{"compound": "Cr₄Ga₆Se₁₅", "space_group": "#8", "method": "r2SCAN", "electron mass 9° off the [101] direction [m0]": 4.2, "me*[010] [m0]": 8.9, "electron effective mass along a direction 23° from [100] [m0]": 17}
{"compound": "C₂CuK₂O₆", "space_group": "#43", "method": "r2SCAN", "rms vibrational amplitude of C in the a direction at 298 K [Å]": 0.104, "C rms displacement from equilibrium along b, ⟨u_b²⟩^(1/2), at 298 K [Å]": 0.092, "root mean square atomic displacement (C, ∥ c, 298 K) [Å]": 0.158, "rms vibrational amplitude of O in the a direction at 298 K [Å]": 0.141, "O rms displacement from equilibrium along b, ⟨u_b²⟩^(1/2), at 298 K [Å]": 0.116, "root mean square atomic displacement (O, ∥ c, 298 K) [Å]": 0.179}
{"compound": "Ca2ZrWO6", "space_group": "P21/c", "method": "r2SCAN+U shifted to the HSE06 gap", "theoretical offset of the absorption onset above the band gap [eV]": 0.25, "direct absorption onset at α = 10 μm⁻¹ [eV]": 2.92, "direct absorption coefficient at 589 nm [per μm]": 0.50, "ideal solar cell efficiency η (thickness L = 0.5 μm, direct absorption) [%]": 21.5}
{"compound": "brenkite (CCa₂F₂O₃)", "method": "r2SCAN", "dω/dP of the highest-frequency phonon [cm-1/GPa]": 6.4, "Gruneisen parameter of the highest phonon mode": 0.31, "incompressibility [GPa]": 75}
{"compound": "β-Si3N4", "space_group": "P63/m", "system": "+2% uniaxial strain along [0001]", "method": "r2SCAN", "lowest q = 0 optical phonon frequency ν_opt (minus sign if imaginary) [cm-1]": 181.0, "directionally averaged lattice thermal conductivity κL at 300 K [W/m·K]": 194.1, "300 K lattice thermal conductivity (LTC) transverse to the c axis [W/m·K]": 133.4, "κL,c(300 K) [W/m·K]": 315.4, "κl,avg (300 K, no isotope scattering) [W/m·K]": 204.2, "observed": "unstrained Si3N4 (P63/m): thermal conductivity = 30 W/(m K) (ceramic, hot-pressed with sintering aids), thermal conductivity = 69 W/(m K) (in the basal plane, 300 K), thermal conductivity = 180 W/(m K) (along c, 300 K)"}
{"compound": "AlGa₄Pd₃Y₂", "space_group": "#115", "method": "r2SCAN", "Y 4d contribution to N(EF) in states per eV per Y atom": 0.80, "Pd 4d contribution to N(EF) in states per eV per Pd atom": 0.25, "Ga 4s contribution to N(EF) in states per eV per Ga atom": 0.038, "Ga 4p contribution to N(EF) in states per eV per Ga atom": 0.51, "Al 3p contribution to N(EF) in states per eV per Al atom": 0.23}
{"compound": "ScRuIn5", "space_group": "P4/mmm", "method": "r2SCAN", "mean net atomic charge of Sc from Bader analysis [e]": 1.40, "mean net atomic charge of Ru from Bader analysis [e]": -0.90, "mean net atomic charge of In from Bader analysis [e]": -0.10}
{"compound": "Cd₄PbS₅", "space_group": "#160", "method": "TASK", "remark": "doubtful", "mh* (harmonic average over directions) [m0]": 1.198}
{"compound": "C₅Si₃Ti₂", "space_group": "#44", "system": "neutral C vacancy (next to 1 Si and 3 Ti), 50-atom simulation cell, with respect to the elemental phases", "method": "HSE06", "remark": "doubtful: it includes the strain energy of another functional's geometry", "defect formation enthalpy ΔHf [eV]": 2.20}
{"compound": "BiLa₄Sn₂", "space_group": "#122", "method": "r2SCAN", "Drude plasma frequency [eV]": 1.43, "Fermi velocity vF (rms) [×10⁵ m/s]": 1.85, "ρλ [×10⁻¹⁶ Ω m²]": 49.0, "minimum plasma frequency [eV]": 1.35, "ħω_p (max) [eV]": 1.56, "figure of merit ρλ along the optimal transport axis [×10⁻¹⁶ Ω m²]": 42.4}
{"compound": "Ga₃PtTa₂", "space_group": "#166", "method": "r2SCAN", "remark": "without LO-TO splitting", "ω_max(Γ) [cm-1]": 346}
{"compound": "S₇TaTeW₃", "space_group": "#1", "system": "Cl substitutional on S (site 3 of 7), 1-in-14 replacement", "method": "MACE-MPA-0 (machine-learned potential)", "remark": "doubtful: it includes the strain energy of another functional's geometry", "substitutional energy [eV]": 0.20}
{"compound": "C₁₂H₈CuIN₄", "space_group": "#2", "method": "r2SCAN+rVV10 shifted to the HSE06 gap", "refractive index (589 nm, 27° from c)": 1.83, "index of refraction at 32° to the b-axis for a wavelength of 589 nm": 1.97, "refractive index at 589 nm for light polarized at 14° to a": 2.19}
{"compound": "BiLaPt₁₀", "space_group": "#47", "method": "r2SCAN", "imaginary part of the interband dielectric function at 0.5 eV": 106, "imaginary part of the interband dielectric function at 0.75 eV": 64, "imaginary part of the interband dielectric function at 1 eV": 48, "imaginary part of the interband dielectric function at 1.25 eV": 38, "imaginary part of the interband dielectric function at 1.5 eV": 30, "imaginary part of the interband dielectric function at 2 eV": 25}
{"compound": "BrCeH₂S₂", "space_group": "#11", "method": "r2SCAN", "electron effective mass mn* (density of states) [m0]": 43, "effective density of states for electrons at T = 300 K [cm⁻³]": 7e+21, "energy of the next same-spin conduction band above the lowest conduction band [eV]": 0.00, "hole DOS effective mass [m0]": 37, "hole effective density of states (Nv) at 300 K [cm⁻³]": 5.6e+21, "energy separation to the next valence band of the same spin [eV]": 0.00}
{"compound": "HgMg₃Se₄", "space_group": "#221", "method": "r2SCAN+rVV10", "modulus of elasticity in shear [GPa]": 37, "Young's modulus E [GPa]": 93}
{"compound": "Sr4Al5La", "space_group": "P4/mmm", "method": "r2SCAN", "formation enthalpy [eV per atom]": -0.16}
{"compound": "Al₄V", "space_group": "#229", "method": "r2SCAN", "formation enthalpy [eV per atom]": 0.14}
{"compound": "Hf₃MoV₈", "space_group": "#156", "method": "r2SCAN", "unscreened free-carrier plasma energy ħω_p [eV]": 2.41, "lowest bare plasma energy over all polarisations [eV]": 2.19, "energy of the lowest-lying plasmon [eV]": 9.89, "plasmonic quality factor −ε1/ε2 at 633 nm": 0.09, "αs (opaque sample) [%]": 35, "light transmittance τv of a 10 nm layer [%]": 13}
{"compound": "O₃SnTa", "space_group": "#5", "system": "T = 300 K", "method": "r2SCAN", "median mean free path of heat carriers [nm]": 18, "median group velocity of heat-carrying phonons [km s⁻¹]": 2.1, "τ_median of heat-conducting phonons [ps]": 8.8}
{"compound": "Mg₃Sb₂", "space_group": "#12", "method": "r2SCAN+rVV10", "energy above hull (E_hull) [meV atom⁻¹]": 33, "crystal binding energy relative to isolated atoms [eV per atom]": 2.67, "density [g/cm³]": 3.90, "energy of formation including the spin-orbit interaction [eV per atom]": -0.459, "observed": "Mg3Sb2 (P-3m1): density = 4.088 g/cm³ (298 K), formation enthalpy = -240 kJ/mol, or -0.49 eV/atom (298 K, thermochemical tables)"}
{"compound": "BaO₅PbZr", "space_group": "#15", "method": "HSE06", "a-axis lattice constant [Å]": 7.388, "unit-cell edge length b [Å]": 10.00, "c lattice constant [Å]": 7.873, "density [g/cm³]": 6.396, "average nearest-neighbor distance [Å]": 2.121, "conventional unit-cell parameter β [°]": 113.0}
{"compound": "AlPd", "space_group": "#59", "system": "cell parameters taken from NiAl", "method": "r2SCAN", "lowest q = 0 optical phonon frequency ν_opt (minus sign if imaginary) [cm-1]": 116.0}
{"compound": "Cr₅Se₈Sn", "space_group": "#8", "system": "119Sn Mössbauer parameters", "method": "r2SCAN", "Sn Mössbauer isomer shift with respect to CaSnO₃ or SnO₂ [mm/s]": 3.56, "quadrupole splitting (QS) at the Sn site [mm/s]": -0.40, "EFG tensor eigenvalue Vzz for Sn [×10²¹ V/m²]": 4.72, "quadrupole asymmetry parameter for tin": 0.24}
{"compound": "Sn₂SrTe₃", "space_group": "#12", "system": "(010) surface, 20.5 Å thick film", "method": "N12", "E_vac − E_VBM [eV]": 4.62}
{"compound": "InPt₂Y₆", "space_group": "#71", "method": "r2SCAN", "abs. cross section per particle volume (small sphere in water, 400–700 nm) [μm²/μm³]": 22, "abs. cross section per particle volume (small sphere in water, 700–1350 nm) [μm²/μm³]": 5.3}
{"compound": "Mg2CoRh5B2", "space_group": "P4/mbm", "system": "(100) surface, ending in Rh over Mg", "method": "r2SCAN", "sphere-integrated magnetic moment of the topmost cobalt atoms [Bohr magnetons]": 2.27}
{"compound": "MnCo3Pt2Ni2", "space_group": "P-4m2", "system": "at 16 GPa", "method": "PBEsol+DMFT", "long-time d-shell moment in the paramagnet (maximum over sites) [Bohr magnetons]": 3.399, "largest instantaneous d-shell moment m_inst [Bohr magnetons]": 3.602}
{"compound": "MnRh₄Sc₃", "space_group": "#166", "method": "r2SCAN", "reflectance at a wavelength of 450 nm [%]": 38, "reflectance at a wavelength of 550 nm [%]": 48, "reflectance at a wavelength of 633 nm [%]": 57, "reflectance at a wavelength of 650 nm [%]": 59}
{"compound": "Ac₂K₃PrSe₆", "space_group": "#12", "method": "r2SCAN+rVV10", "remark": "4f levels left out", "energy above hull (E_hull) [meV atom⁻¹]": 5, "density [g/cm³]": 4.98, "energy of formation including the spin-orbit interaction [eV per atom]": -2.056}
{"compound": "AgIn3P2Se2", "space_group": "P-4m2", "method": "r2SCAN+rVV10 and r2SCAN", "largest longitudinal piezoelectric stress constant [C/m2]": 0.20, "longitudinal piezoelectric d constant maximised over direction [pC/N]": 4.1, "maximum shear piezoelectric charge constant [pC/N]": 8.2, "magnitude of dh [pC/N]": 0.0, "maximum longitudinal g coefficient [mV m/N]": 37.8, "maximum thickness-mode electromechanical coupling coefficient k_t² [%]": 0.4}
{"compound": "Pd₅Te₃", "space_group": "#63", "method": "r2SCAN+rVV10", "net spin moment [Bohr magnetons per atom]": 0.00}